DFT results

crystal; space group; case; theory; room-temperature resistivity [μΩ cm]; experiment
Li2AgAu; Fm-3m; -; r²SCAN; 8.2; -
hexagonal close-packed Os; -; -0.8% biaxial strain in the (0001) plane; r²SCAN; 6.9; unstrained Os (P63/mmc): resistivity 8.1 μΩ cm (polycrystal, 273 K, handbook value)
δ′-NbN; -; -1% biaxial strain in the (0001) plane; PBEsol; 14.7; unstrained NbN (fcc, Fm-3m): resistivity 78 μΩ cm
Hf2InC MAX phase; -; -; PBEsol; 12.3; resistivity 20 μΩ cm (polycrystal, 295 K)
YSiH; Cmcm, no. 63; -; PBEsol; 16.2; -
CsCl-type RuSi; Pm-3m; -; r²SCAN; 4.7; -
Rb6CdP; P3m1, no. 156; -; r²SCAN; 8.0; -
4H-Ag; -; started as P63/mmc; PBEsol; 1.9; Ag (Fm-3m): resistivity 1.59 μΩ cm (bulk)
B2 AuMg; -; -; PBEsol; 5.7; -
LiPt2In; I4/mmm, no. 139; -; PBEsol; 4.2; -
MgAuBi; F-43m, no. 216; -; r²SCAN; 15.9; -
NaLiPd2; P-6m2; -; r²SCAN; 3.5; -
Ti; Fm-3m, no. 225; at 4 GPa; r²SCAN; 36.2; Ti (P63/mmc) at ambient pressure: resistivity 39 μΩ cm (polycrystal, 273 K, handbook value)
TaN; P63/mmc, no. 194; -; r²SCAN; 20.5; TaN (ε, P-62m): resistivity 128 μΩ cm
La2IrI; R-3m, no. 166; -; PBEsol; 61.4; -
Li2AgAl2; R-3m; -; r²SCAN; 5.9; -
B2 RuGa; -; +2% biaxial strain in the (110) plane, other dimensions held; PBEsol; 14.9; -
W; Im-3m; -3% biaxial strain in the (001) plane; PBEsol; 4.9; unstrained W (Im-3m): resistivity 5.3 μΩ cm
MnP-type NiSi; -; -; PBEsol; 8.8; resistivity 14 μΩ cm
PrNi2Si2; I4/mmm; -; r²SCAN; 19.2; -
BaAuTl3; I4mm, no. 107; -; PBEsol; 40.9; -
rock-salt LuS; Fm-3m; -; r²SCAN; 27.1; -
alpha-Ta2C; -; at 9 GPa; PBEsol; 13.3; Ta2C (P-3m1) at ambient pressure: resistivity 49 μΩ cm (293 K)
CaZn5; P6/mmm, no. 191; -; r²SCAN; 12.2; -